First-principles data

compound  symmetry  system  method  calculated band gap [eV]  lab value
trigonal Ta2ZrCN2  P3m1  -  GGA-PBEsol  0.00  -
YIr2AlB  Cmcm  -  r²SCAN  0.00  -
SrAu2Sn2  I4/mmm  on the lattice of SrAu2Al2  HSE  0.00  -
alpha-PtO2  P6_3mc  +1% (0001) biaxial strain  GW (G₀W₀@r2SCAN)  2.64  PtO2 (P-3m1): band gap = 1.3 eV (film, optical)
orthorhombic CaPdNi  Imma  -  HISS  0.00  -
rhombohedral Mg2BiN  R-3m  -  HSE  0.00  -
monoclinic Ni5Pt2  C2/c  -  r²SCAN  0.00  -
orthorhombic Na3AlAs2  Ibam  -  HSEsol  1.62  -